DFT results

PBEsol+D3(BJ) run on LaHS2 in P21/m, No. 11 finished: calculated lowest direct band-gap energy E_dir = 2.429 eV
DD-r2SCANH run on CdZn3Se4 in P-4m2, -0.75% biaxial strain in the (110) plane finished: calculated lowest direct band-gap energy E_dir = 2.365 eV [experimental value: CdZn3Se4 (alloy, F-43m): band gap 2.46 eV (film, 15 K, photoluminescence)]
HSE06 hybrid DFT run on SrBaO4 in C2, on the lattice of SrCaO4 finished: calculated lowest direct band-gap energy E_dir = 5.399 eV
GGA-PBEsol run on ZnGaAlS4 in I-4, No. 82, +1.2% biaxial strain in the (001) plane finished: calculated lowest direct band-gap energy E_dir = 2.791 eV
HSE06 hybrid DFT run on Mg4SnSiO8 in P3m1, No. 156, -2% uniaxial strain along [1-100] finished: calculated lowest direct band-gap energy E_dir = 4.806 eV
r2SCANh run on rock-salt beryllia finished: calculated lowest direct band-gap energy E_dir = 10.65 eV [experimental value: BeO (wurtzite, P63mc): band gap 10.6 eV]
r2SCAN0 run on K2LiScBr6 in I4/m, +1.5% biaxial strain in the (001) plane finished: calculated lowest direct band-gap energy E_dir = 5.557 eV
HSEsol run on C13H6Se12 in P-1, No. 2 finished: calculated lowest direct band-gap energy E_dir = 1.494 eV
HISS run on rhombohedral lanthanum aluminum oxide, +1.6% uniaxial strain along [0001] finished: calculated lowest direct band-gap energy E_dir = 6.101 eV [experimental value: unstrained LaAlO3 (perovskite, R-3c): band gap 5.6 eV]
PBE0 run on As2Se3 in C2/m, +1% uniaxial strain along [010] finished: calculated lowest direct band-gap energy E_dir = 1.611 eV [experimental value: unstrained As2Se3 (phase not stated): smallest direct gap 2.0 eV (single crystal, 300 K, optical absorption)]
HSE06 hybrid DFT run on In4BNP4 in R3m, No. 160, on the lattice of Ga4BNP4 (remark: doubtful) finished: calculated lowest direct band-gap energy E_dir = 0.222 eV
AM05 run on Ba2SnTe3 in C2/c, No. 15, +1.5% biaxial strain in the (001) plane finished: calculated lowest direct band-gap energy E_dir = 1.946 eV
HSE06 hybrid DFT run on lithium superoxide in P21/c, No. 14 finished: calculated lowest direct band-gap energy E_dir = 2.093 eV
HSE06 hybrid DFT run on LiGaGe in F-43m, on the lattice of LiAlGe finished: calculated lowest direct band-gap energy E_dir = 0.669 eV
PBE0 run on calcium scandate in Pnma, No. 62, +1.5% uniaxial strain along [010] finished: calculated lowest direct band-gap energy E_dir = 5.957 eV
HISS+SOC run on rubidium hexachloroplumbate in P-3m1, No. 164 finished: calculated lowest direct band-gap energy E_dir = 3.287 eV, elastic stiffness constant C11 = 25.23 GPa, elastic stiffness constant C12 = 8.21 GPa, elastic stiffness constant C13 = 1.29 GPa, elastic stiffness constant C33 = 8.62 GPa, elastic stiffness constant C44 = -0.71 GPa